When Nb2LiO5 in C2/m, no. 12 is calculated with hybrid DFT (HSE06), the volume per atom is 11.6 A^3/atom.
When Na4SeS in P4/mmm (1 + 1 superlattice) is calculated with DFT (LDA), the volume per atom is 23.1 A^3/atom.
We ran DFT (r2SCAN) on PuTl2Cs3O6 in C2/m, no. 12 and found that its volume per atom is 22.1 A^3/atom.
We ran r²SCAN+U on potassium tungstate (K2WO4) in C2/m, no. 12 and found that its volume per atom is 18.3 A^3/atom. In experiments on K2WO4 (C2/m), the volume is 18.36 Å³/atom (diffraction).
When PdRu2Lu3 in P4/mmm, no. 123 is calculated with DFT (r2SCAN), the volume per atom is 18.7 A^3/atom.
We ran PET-OMat-S+D3(BJ) (machine-learned potential) on SnAg2BaS2Se2 in C2, no. 5 ((001) in-plane biaxial strain of +1%) and found that its volume per atom is 26.4 A^3/atom.
We ran r²SCAN+rVV10 on wurtzite InAs in P63mc and found that its volume per atom is 28.1 A^3/atom. Measurements on InAs (F-43m) find a volume of 27.79 Å³/atom (diffraction).
We ran PET-MAD-S 1.6 (machine-learned potential) on Tl2YRbI6 in R3, no. 146 and found that its volume per atom is 49.1 A^3/atom.
We ran DFT (r2SCAN) on NbCoAl in P-62m and found that its volume per atom is 14.3 A^3/atom.
When Co4MnTi3 in R-3m, no. 166 is calculated with DFT (r2SCAN), the volume per atom is 12.9 A^3/atom.
We ran r²SCAN+U on CuNi4O5 in Cmcm and found that its volume per atom is 9.3 A^3/atom.
We ran DFT (r2SCAN) on Li3SrCuN2 in I41md and found that its volume per atom is 13.5 A^3/atom.